r²SCAN predicts that ThB2O5 in I41/amd, no. 141 (spin-paired calculation) has a calculated least direct gap of 5.53 eV. GGA-PBE gives allabogdanite (Fe2P) a largest atomic moment of 1.56 μB, a magnetisation of 0.60 T, a size of the spin polarisation at Fermi level of 6 % and a lead of parallel spins over the best other order of 82 meV per magnetic atom. Experimentally, Fe2P (P-62m) has an ordered moment of 1.7 μB (single crystal, for Fe, 77 K, polarized neutron diffraction at liquid-nitrogen temperature). Experimentally, Fe2P (hexagonal, P-62m) has a saturation moment per atom of 0.98 μB. r2SCAN+rVV10 gives AgLa3SiSe7 in P63, no. 173 a volume of 25.7 Å³/atom. As measured, it has a volume of 24.16 Å³/atom (diffraction). SevenNet-l3i5 (machine-learned potential) gives HgMgS2 in P-4m2, no. 115 (+1% (001) biaxial strain) a volume of 25.2 Å³/atom. LDA gives beta-MoB in Cmcm a calculated band gap of 0.00 eV. As measured, it has a band gap of 0 eV (β, metallic, no gap). r2SCAN+rVV10 gives NaLiGeS3 in Cc a formation energy of -0.96 eV/atom. r2SCAN+rVV10 gives CaAl2SbSe4 in P-3m1 a mass that the first step gives off as Se of 22.3 %. mBJ predicts that wurtzite BN (+1.6% (11-20) biaxial strain) has a calculated band gap of 6.63 eV. Measurements on unstrained BN (hexagonal, P63/mmc) find a band gap of 6.4 eV (approximate).